Sc₅ZrPd₆ (space group Immm) by r2SCAN meta-GGA -> unscreened intraband plasma energy 5.44 eV, minimum unscreened plasma energy over polarizations 5.09 eV, ħω of the lowest plasmon 10.90 eV, LSPR quality factor −ε′/ε″ (λ = 633 nm) 0.85, solar absorptance αs (opaque) 39 %, VLT (10 nm film) 59 %
Cs2HPO4·2H2O (space group P21/c) by r2SCAN meta-GGA -> root-mean-square displacement of Cs along one axis at 0 K 0.050 angstrom, root-mean-square displacement of H along one axis at 0 K 0.134 angstrom, root-mean-square displacement of P along one axis at 0 K 0.050 angstrom, root-mean-square displacement of O along one axis at 0 K 0.076 angstrom
Hf₄V₂In₅ (space group P2/m) by r2SCAN meta-GGA -> magnetic moment per atom 0.0 μB per atom
NiPt₂Cu₂ (space group C2/m) by r2SCAN meta-GGA -> magnitude of CQ(Cu) 6.08 MHz, highest Cu NQR frequency 3.04 MHz
β-Po, (101̄1) face, film 13.1 angstroms in thickness by r2SCAN meta-GGA -> work function 4.7 eV
SiN2 (space group Pa-3), +1.5% uniaxial strain along [110] by r²SCAN+D3(BJ) -> minimum optical phonon frequency ω_min at the Γ point (imaginary modes negative) 414.3 1/cm, ⟨ε∞⟩ 5.214, direction-averaged n(0) 2.283
YIn(PO₄)₂ (space group I4̄m2), electrons by HSE06 with spin–orbit coupling -> Seebeck coefficient at 600 K and a carrier concentration of 1e+18 cm⁻³ -504 μV/K, Seebeck coefficient at 600 K and a carrier concentration of 1e+19 cm⁻³ -308 μV/K, Seebeck coefficient at 600 K and a carrier concentration of 1e+20 cm⁻³ -133 μV/K
Li2TiIr2ZnGa2 (space group P-4m2) by r2SCAN meta-GGA -> C_abs/V of a small sphere in water (400–700 nm) 11 μm²/μm³, C_abs/V of a small sphere in water (700–1350 nm) 7.5 μm²/μm³
SrZn₂Ag₃ (space group P6/mmm), at the lattice parameters of SrMg₂Ag₃ by WC -> electronic DOS in a window of about ±0.2 eV centered on the Fermi energy 0.331 states/eV per atom
Sr₃RuN₃ (space group Cmcm) by r2SCAN meta-GGA -> average volume per atom 18 Å^3/atom
FeCo2Sn (space group P4/mmm), -1.6% biaxial strain in the (001) plane by r2SCAN meta-GGA -> magnetic moment per atom 1.5 μB per atom [expt.: FeCo2Sn (Fm-3m): saturation moment per atom = 1.295 μB (film, 5 K, magnetometry)]
NaAgC₂N₂ (space group R3̄m) by r2SCAN meta-GGA -> average volume per atom 17 Å^3/atom [expt.: NaAgC2N2 (C2/c): volume = 17.61 Å³/atom (diffraction)]